Computed values

Q: What does LDA give for Ir3Te4 [No. 166] (remark: doubtful: it includes the strain energy of another functional's geometry)?
A: The energy of formation is 0.11 eV/atom.

Q: What does r²SCAN give for Zr2PdGa3 [No. 194]?
A: The reflectance (450 nm) is 47 %, the reflectance (550 nm) is 50 %, the reflectance (633 nm) is 49 % and the reflectance (650 nm) is 49 %.

Q: What does r2SCAN with HSE06 band edges give for Y3Si5 on Si(001), with segregated Ca (remark: this method failed its lab check)?
A: The electron barrier is 0.24 eV and the hole barrier is 0.88 eV.

Q: What does G0W0 from r2SCAN give for Sr2CuF6 [No. 64] (start: r²SCAN)?
A: The band gap by G0W0 from r2SCAN is 6.66 eV, the least direct gap within one spin by G0W0 from r2SCAN is 6.89 eV, the splitting of the conduction edge between the spins by G0W0 from r2SCAN is 1.61 eV and the splitting of the valence edge between the spins by G0W0 from r2SCAN is 0.20 eV.

Q: What does r2SCAN+U give for AgZnNi2F8 [C2/m] (at 600 K)?
A: The cubic forces at classical thermal displacements percent of harmonic is 30, the four phonon percent of heat carrying phonons scattering is 21 and the tunnelling percent of conductivity is 29.

Q: What does r2SCAN with spin–orbit coupling give for LiZnP3O9 [No. 19]?
A: The valence spin splitting is 3 meV and the conduction spin splitting is 0.00 meV.

Task: estimate the r²SCAN result for Mg4GaSi3 [No. 25].
Answer: nearest neighbours (Si–Si) 2.42 Å, nearest neighbours (Ga–Si) 2.44 Å, nearest neighbours (Mg–Si) 2.68 Å and nearest neighbours (Mg–Ga) 2.70 Å

Task: estimate the r2SCAN+rVV10 result for Al0.55Hf0.45OxNy glass (N/(N+O) = 0.46) (remark: a learned potential made the glass).
Answer: electronic dielectric constant 4.65 and static dielectric constant 16.3

Task: estimate the GGA-PBEsol result for Ti6Al2O [P-3m1] (remark: doubtful: the cell is unstable against strain in DFT).
Answer: elastic constant C11 156.9 GPa, elastic constant C12 181.6 GPa, elastic constant C13 74.49 GPa, elastic constant C33 278.7 GPa and elastic constant C44 53.86 GPa

Q: What does r²SCAN give for La3Ir2Cu4 [No. 12]?
A: The resistivity times mean free path along worst axis is 43.0 ×10⁻¹⁶ Ω m².

Task: estimate the r²SCAN result for MgZnSnF6 [No. 149] (remark: signs depend on the cell's orientation).
Answer: ions' part of the Pockels coefficient (r22) 0.60 pm/V and ions' part of the Pockels coefficient (r41) -0.18 pm/V

Task: estimate the HSE06 on a learned potential's paths result for Ne vacancy migration in neon [No. 225] (path: the easiest).
Answer: migration barrier 0.06 eV

Q: What does r²SCAN give for InNbO4 [P2/c]?
A: The mean phonon frequency (In) is 169 cm-1, the mean phonon frequency (Nb) is 253 cm-1 and the mean phonon frequency (O) is 443 cm-1.

Q: What does r²SCAN give for Zr6Ru5Zn [No. 71]?
A: The electrons per atom (filled shells, Zr 4d) is 3.0, the band centre from the Fermi level (filled shells, Zr 4d) is -2.76 eV, the electrons per atom (filled shells, Ru 4d) is 7.4, the band centre from the Fermi level (filled shells, Ru 4d) is -2.79 eV, the electrons per atom (filled shells, Zn 3d) is 9.9 and the band centre from the Fermi level (filled shells, Zn 3d) is -7.66 eV.

Q: What does LDA give for Cd2Hg2S3Te [No. 47] (remark: doubtful: it includes the strain energy of another functional's geometry)?
A: The energy of formation is -0.44 eV/atom.

Task: estimate the r²SCAN result for ZnInF5 [No. 15].
Answer: field gradient Vzz (Zn) 4.27 ×10²¹ V/m², field gradient's asymmetry (Zn) 0.17, quadrupole coupling size (Zn) 12.6 MHz, highest NQR line (Zn) 3.76 MHz, field gradient Vzz (In) -11.3 ×10²¹ V/m² and field gradient's asymmetry (In) 0.43

Task: estimate the r2SCAN+U result for YMnO4 [I41/amd].
Answer: field gradient Vzz (O) 8.01 ×10²¹ V/m², field gradient's asymmetry (O) 0.12, quadrupole coupling size (O) 4.96 MHz and highest NQR line (O) 1.48 MHz

Task: estimate the r2SCAN+rVV10 result for a (10-1)-oriented Na3HoCl6 surface [No. 14] (terminated by Cl over Cl and Cl).
Answer: surface energy 0.46 J/m2

Task: estimate the r²SCAN result for La2Pt3GaSi4 [No. 21].
Answer: density of states within about 0.4 eV of the Fermi level 0.312 states/eV per atom

In experiments on Ba2NiWO6 (Fm-3m), a = 8.066 Å (experimental value quoted from Iwakura et al.).
Task: estimate the vdW-DF2 result for Ba2NiWO6 [Fm-3m].
Answer: lattice constant a 8.295 Å

Task: estimate the r²SCAN result for La2Co3Ni [No. 166].
Answer: resistivity times mean free path along worst axis 25.7 ×10⁻¹⁶ Ω m²

Q: What does GGA-PBEsol give for CoAg2Cu [No. 123]?
A: The net moment is 0.43 μB/atom.

Q: What does r²SCAN give for Sc5Ga2Te2 [Cmce]?
A: The nearest neighbours (Ga–Ga) is 2.66 Å, the nearest neighbours (Sc–Ga) is 2.82 Å and the nearest neighbours (Sc–Te) is 2.98 Å.

Q: What does r²SCAN give for Ti3ZnC2 [No. 194]?
A: The shear modulus is 102 GPa and the Young's modulus is 250 GPa.